DFT results

According to DFT-PBE, ZrTiNb2Si4 in Pmmn (2 + 2 superlattice) has an E_f of -0.45 eV/atom.

At the DFT-r2SCAN level, Sc6ZnGa in P4/mmm shows an E_f of -0.24 eV/atom.

At the DFT-PBE level, ullmannite-type PdSbS in P213 shows an E_f of -0.40 eV/atom.

According to DFT-r2SCAN, rhombohedral HfNi3 in R-3m has an E_f of -0.50 eV/atom. In experiments on HfNi3 (P63/mmc), the formation enthalpy is -200 kJ/mol.

According to r2SCAN+rVV10, tetragonal Tl2SeBr4Cl2 in I4/mmm has an E_f of -0.66 eV/atom.

At the r2SCAN+rVV10 level, GeP4Br4 in F-43m shows an E_f of -0.26 eV/atom.

At the MACE-MPA-0 (machine-learned potential) level, monoclinic FeCo2Ni2 in C2/m shows an E_f of -0.01 eV/atom.

At the DFT-r2SCAN level, monoclinic Zr4Cu7Al4 in Pm shows an E_f of -0.34 eV/atom.

According to DFT-r2SCAN, orthorhombic NaLaRe2O6 in Pmn21 has an E_f of -2.19 eV/atom.

According to r2SCAN+rVV10, triclinic RbTl2SbF6 in P1 has an E_f of -2.39 eV/atom.

At the PET-OMAD-S+D3(BJ) (machine-learned potential) level, trigonal InAl2N3 in P3m1 shows an E_f of -0.95 eV/atom.

At the vdW-DF3-opt2 level, orthorhombic bismuth selenobromide in Pnma shows an E_f of -0.55 eV/atom.

According to PET-OMat-S (machine-learned potential), GaSb in Pa-3 has an E_f of -0.05 eV/atom. Experimentally, GaSb (F-43m) has a formation enthalpy of -41.9 kJ/mol.

At the DFT-r2SCAN level, hexagonal CaPd2H2 in P6/mmm shows an E_f of -0.44 eV/atom.

At the DFT-PBE level, cubic Cu4Cd4AsP3 in P-43m shows an E_f of 0.08 eV/atom.

According to r2SCAN+U, triclinic Na2NiGaO4 in P-1 has an E_f of -1.74 eV/atom.

At the DFT-PBE level, tetragonal CsPbLuF6 in I4mm shows an E_f of -3.17 eV/atom.

At the DFT (LDA) level, trigonal Pb3Se2Te in P-3m1 shows an E_f of -0.47 eV/atom.

According to PET-OMAD-S (machine-learned potential), rhombohedral YScAl2N4 in R-3m has an E_f of -1.52 eV/atom.

According to DFT-r2SCAN, orthorhombic ThIrSb in Pnma has an E_f of -0.99 eV/atom.

At the r2SCAN+rVV10 level, orthorhombic mercuric chloride in Pnma shows an E_f of -0.84 eV/atom. As measured, HgCl2 (Pnma) has a formation enthalpy of -55 kcal/mol (HgCl2 type, 298 K).

According to DFT-r2SCAN, cubic TiMn2Pt in F-43m has an E_f of -0.49 eV/atom.

At the DFT-r2SCAN level, Sm2Pd2Pb in P4/mbm shows an E_f of -0.89 eV/atom.

At the DFT-PBEsol level, trigonal barium disilicide in P-3m1 shows an E_f of -0.44 eV/atom. In the lab, BaSi2 (Pnma) shows a formation enthalpy of -140 kJ/mol, or -0.484 eV/atom (powder, Knudsen effusion vapour pressures).

At the PBE+D3(BJ) level, a sheet of TaS2 shows an E_f of -1.08 eV/atom.

At the DFT (LDA) level, tetragonal NiCu2Al3 in P4/mmm shows an E_f of -0.38 eV/atom.

At the PET-OMat-S (machine-learned potential) level, trigonal WTaN2 in P3m1 shows an E_f of -0.42 eV/atom.

According to r2SCAN+U+rVV10, hexagonal cesium nickel chloride in P63/mmc has an E_f of -1.61 eV/atom.

At the DFT-r2SCAN level, TaOsGe in Ima2 shows an E_f of -0.24 eV/atom.

According to DFT-r2SCAN, tetragonal CoAlSe2 in I-42d has an E_f of -0.58 eV/atom.

According to r2SCAN+rVV10, hexagonal Mg4TeSe3 in P-6m2 has an E_f of -1.33 eV/atom.

According to DFT-r2SCAN, cubic Pd2CdIn in Fm-3m has an E_f of -0.54 eV/atom.